Simulation summary

* fresnoite-type Rb2V3O8: HSE06 calculated least direct gap 3.03 eV
* C14H24Cu2O18 (space group P-1): HSE06 calculated least direct gap 3.60 eV
* perovskite YTiO3: HSE06 calculated least direct gap 2.22 eV; vs experiment: band gap = 1.0 eV (Mott gap, approximate)
* ordered Ge0.5Si0.5Se2 (space group P2221): r²SCAN+rVV10 calculated least direct gap 2.05 eV
* Rb2LaCeS4 (space group P2/m): HSE06 calculated least direct gap 3.02 eV
* C14H10O6S (space group P21/m): r²SCAN+rVV10 calculated least direct gap 3.29 eV
* Nd2O2(CO3) (space group Cmcm): HSE06 (remark: 4f levels left out) calculated least direct gap 5.57 eV, calculated band gap with spin-orbit coupling 5.56 eV
* CsAg2BrCl2 (space group P21/m): HSE06 calculated least direct gap 3.30 eV, calculated band gap with spin-orbit coupling 3.26 eV
* rock-salt RbH (space group Fm-3m): r²SCANh calculated least direct gap 3.92 eV; vs experiment: optical gap = 4.91 eV (at an unstated temperature, by optical transmission)
* LaYbO3 (space group Pnma): r2SCAN calculated least direct gap 0.71 eV, calculated band gap with spin-orbit coupling 0.60 eV
* MgSnP2 (space group Pna21): HSE06 calculated least direct gap 2.18 eV
* C8H8Cl2CuNO2 (space group P-1): HSE06 calculated least direct gap 2.88 eV, calculated band gap with spin-orbit coupling 2.87 eV
* C12H9NO4 (space group P-1): HSE06 calculated least direct gap 3.87 eV, calculated band gap with spin-orbit coupling 3.85 eV
* Ba2VO4 (space group P21/c): HSE06 calculated least direct gap 2.72 eV
* RbCrCl3 (space group P-1): HSE06 calculated least direct gap 3.34 eV
* KSb2 (space group C2/m): HSE06 calculated least direct gap 1.05 eV, calculated band gap with spin-orbit coupling 0.65 eV, calculated least direct gap with spin-orbit coupling 1.00 eV